Calculated properties

| formula | symmetry | method | result | expt. |
|---|---|---|---|---|
| TlLuS2 | R-3m | DFT (r2SCAN) | electronic dielectric constant 6.72; frequency of the lowest Γ-point optical mode 41 cm-1; highest phonon frequency at Γ with the non-analytical term correction 289 cm-1 | - |
| Zn₂ScNbO₆ | R3 | DFT (r2SCAN) | electronic dielectric constant 4.87; frequency of the lowest Γ-point optical mode 70 cm-1; highest phonon frequency at Γ with the non-analytical term correction 791 cm-1 | - |
| CuScSeS | C2/m | DFT (r2SCAN) | electronic dielectric constant 9.56; frequency of the lowest Γ-point optical mode 83 cm-1; highest phonon frequency at Γ with the non-analytical term correction 342 cm-1 | - |
| Pb₂ThO₄ | P4/nmm | DFT (r2SCAN) | electronic dielectric constant 5.48 | - |
| Rb₂PbF₆ (rubidium hexafluoroplumbate) | P6₃mc | DFT (r2SCAN) | electronic dielectric constant 2.20; frequency of the lowest Γ-point optical mode -15 cm-1; highest phonon frequency at Γ with the non-analytical term correction 515 cm-1 | - |
| Sc₂(CN₂)₃ (scandium carbodiimide) | R-3c | DFT (r2SCAN) | electronic dielectric constant 4.32; frequency of the lowest Γ-point optical mode 74 cm-1; highest phonon frequency at Γ with the non-analytical term correction 2279 cm-1; ω_min of the polar optical modes 209 cm-1; static birefringence Δn(0) 1.52 | - |
| tetragonal scheelite bismuth vanadate | - | DFT (r2SCAN) | electronic dielectric constant 6.47; frequency of the lowest Γ-point optical mode 55 cm-1; highest phonon frequency at Γ with the non-analytical term correction 887 cm-1; average frequency of the IR-active modes 81 cm-1 | - |
| Cs₂W₂O₇ (cesium ditungstate) | C2/c | DFT (r2SCAN) | electronic dielectric constant 2.60; frequency of the lowest Γ-point optical mode -16 cm-1; highest phonon frequency at Γ with the non-analytical term correction 983 cm-1 | - |
| herzenbergite (tin monosulfide) | - | DFT (r2SCAN) | electronic dielectric constant 12.46 | electronic permittivity = 14 (single crystal, along c, 300 K, oscillator fit to polarised far-infrared reflectivity) |
| Cs₃GaWO₆ | P2/m | DFT (r2SCAN) | electronic dielectric constant 2.78; frequency of the lowest Γ-point optical mode -51 cm-1; highest phonon frequency at Γ with the non-analytical term correction 947 cm-1 | - |
| NaLiRa₂F₆ | P4/mmm | DFT (r2SCAN) | electronic dielectric constant 2.49 | - |
| MoO₃ (molybdenum trioxide) | P2₁ | DFT (r2SCAN) | electronic dielectric constant 5.41 | MoO3 (Pnma): electronic permittivity = 5.31 |
| TlScTe2 | I4/mcm | DFT (r2SCAN) | electronic dielectric constant 9.75 | - |
| Ba₂B₃S₆Br | R32 | hybrid DFT (HSE06) | electronic dielectric constant 3.44; frequency of the lowest Γ-point optical mode 34 cm-1; highest phonon frequency at Γ with the non-analytical term correction 971 cm-1 | - |
| IrI₂Cl | C2/m | DFT (r2SCAN) | electronic dielectric constant 5.99 | - |
| CsHgScSe₃ | Cmcm | DFT (r2SCAN) | electronic dielectric constant 6.23; frequency of the lowest Γ-point optical mode 31 cm-1; highest phonon frequency at Γ with the non-analytical term correction 256 cm-1; total bandwidth of hyperbolic dispersion 190 cm-1; ω_min of the polar optical modes 40 cm-1 | - |